DFT results

Crystal	Space group	System	measured	Method	Remark	Result
RbC2	P63/mmc	-	-	r2SCAN+rVV10	-	formation energy 0.0 eV/atom
ordered Mg$_{0.5}$Zn$_{0.5}$O	R3m	+1.5% [11$\bar{2}$0] uniaxial strain	-	PBE+D3	-	energy relative to the unstrained cell 0.898 meV/atom; uniaxial stress, positive in tension 1.527 GPa
I3 Si1 Tl1	Pna2$_1$	-	-	HSE06	-	calculated band gap 1.7 eV
LiF	Fm-3m	+1.5% uniaxial strain along [001], other dimensions held	-	r2SCAN	doubtful	hole mass (harmonic mean over directions) 2.283 m_e
B2 ruthenium aluminide	Pm$\bar{3}$m	at 10 gigapascals	RuAl (Pm-3m) at ambient pressure: volume 13.39 Å³/atom (diffraction)	PET-OMAD-S (machine-learned potential)	-	volume 13 Å³/atom
Al1 Rh1 Ta1 Ti1	P4mm	-	-	PBE	-	formation energy -0.4 eV/atom
rock-salt potassium fluoride	-	at 15 gigapascals	KF (NaCl structure, Fm-3m) at ambient pressure: bulk modulus 30.5 GPa (298 K, adiabatic)	PBE	-	bulk modulus 94 GPa
Ce1 N2 Si2 V4	Cmmm	-	-	PBE	-	bulk modulus 181 GPa
aluminum nitride	-	-2.25% [11$\bar{2}$0] uniaxial strain	unstrained AlN (P63mc): electron mobility 425 cm²/(V s)	PBEsol on HSE06 bands + spin-orbit coupling	-	electron mobility at 300 K (mean over directions) 807.8 cm²/(V s); electron mobility at 300 K (along the stress) 890.6 cm²/(V s); electron mobility at 300 K (across the stress, on average) 766.3 cm²/(V s)
Al2 N3 Y1	P$\bar{3}$m1	-	-	PBE	-	calculated band gap 0.7 eV
Li2CaGa2	I4/mmm	-	-	PBE	-	density 3.05 g/cm³; energy above competing phases 84 meV/atom; cohesive energy 2.36 eV/atom; states at Fermi level 0.55 per eV per atom
Ba3 In2 O5 Te1	P4/mmm	-	-	HSE06	-	calculated least direct gap 0.69 eV; density 6.51 g/cm³; energy above competing phases 1 meV/atom
Co2 Mn3 Si3	P6$_3$/mcm	-	-	r2SCAN	-	density 6.41 g/cm³; energy above competing phases 57 meV/atom; cohesive energy 4.52 eV/atom; states at Fermi level 0.36 per eV per atom
Cu1 Ir1 Pt1 Ru1	P3m1	-	-	PBEsol	-	bulk modulus 279 GPa
Cd1 Ga1 Pt2	P4/mmm	-	-	r2SCAN, for the best-conducting or the mean polarisation	-	energy of the lowest plasmon for the best-conducting or the mean polarisation 14.54 eV
F3 K1	R$\bar{3}$m	-	-	HSE06	-	formation energy -1.3 eV/atom
ordered Hf$_{2.5}$Zr$_{1.5}$CN$_3$	Pm	-	-	r2SCAN	-	mean distance from Hf to its 6 nearest neighbours 2.277 Å; mean distance from Zr to its 6 nearest neighbours 2.304 Å
Rb3(CO3)F	R-3c	-	-	r2SCAN, of the electrons alone, at long wavelengths	-	refractive index 1.508; birefringence 0.080
TaRuRhTi	P4mm	-	-	rev-vdW-DF2	-	volume 15 Å³/atom
rock-salt vanadium nitride	Fm$\bar{3}$m	-	density 6.11 g/cm³ (cubic), cohesive energy 6.34 eV per atom (NaCl type)	r2SCAN	-	density 6.05 g/cm³; energy above competing phases 132 meV/atom; cohesive energy 5.95 eV/atom; states at Fermi level 0.80 per eV per atom
Hf4 N5	I4/m	-	-	PBE	-	net magnetic moment 0.0 μB/atom
Gd1 Pd1 Sb1	P6$_3$mc	-	-	r2SCAN	-	formation energy -1.2 eV/atom
Ni1 Ru1	R$\bar{3}$m	-	-	PBEsol	-	bulk modulus 285 GPa
F6 Mg1 Yb2	P2$_1$/c	-	-	r2SCAN	-	formation energy -3.9 eV/atom
CaCl2	-	sheet, +2.4% biaxial strain in its plane	-	r2SCAN	-	energy relative to the unstrained cell 4.551 meV/atom; mean in-plane stress, positive in tension 0.732 N/m
Lu2SbS3I3	P21/m	-	-	r2SCAN+D4	-	formation energy -1.4 eV/atom
InP containing 1.2×10¹⁵ mercury atoms per cm³ and subjected to +0.52% strain	-	-	-	VASP (PBEsol)	-	binding energy 49.8 meV; rms radius 2.19 nm
Ga2 O6 Ti7	C2/m	-	-	r2SCAN+rVV10	-	highest plasma frequency of any direction 2.51 eV; difference between the highest and the lowest plasma frequency 1.45 eV
Ag1 Ir2 Ti1	P4/mmm	-	-	PET-OMAD-S (machine-learned potential)	-	volume 15 Å³/atom
K1 Nb1 S2	P6$_3$/mmc	-	-	HSE06	-	calculated band gap 1.2 eV
InAl2SbAs2	I-4m2	-	-	PBEsol	-	lowest optical phonon at the zone centre (negative if imaginary) 57.43 cm⁻¹
epsilon-tantalum nitride	P$\bar{6}$2m	at 3 gigapascals	TaN (P-62m) at ambient pressure: volume 11.34 Å³/atom (diffraction)	SevenNet-l3i5 (machine-learned potential)	-	volume 11 Å³/atom